Calculated properties

compound; space group; theory; enthalpy of formation [eV/atom]; experiment
MnPd9Pt2; P4/mmm; DFT-r2SCAN; -0.14; -
ScIn3S6; R3, #146; r²SCANh; -1.12; -
AuAg2In; I-4m2, #119; optB88-vdW; -0.09; -
Ba8Sb4H2O; I4/mmm, #139; r²SCAN+rVV10; -1.44; -
ZnFeCrO4 spinel; Imma, #74; DFT-r2SCAN; -1.97; -
Hf3CSb; Cmcm, #63; DFT-r2SCAN; -0.79; -
LaGeTaO6; P4_2nm, #102; OFR2; -2.61; -
triiron aluminide; Fm-3m, #225; BLYP; -0.19; formation enthalpy -78 kJ/mol (assessed experimental data)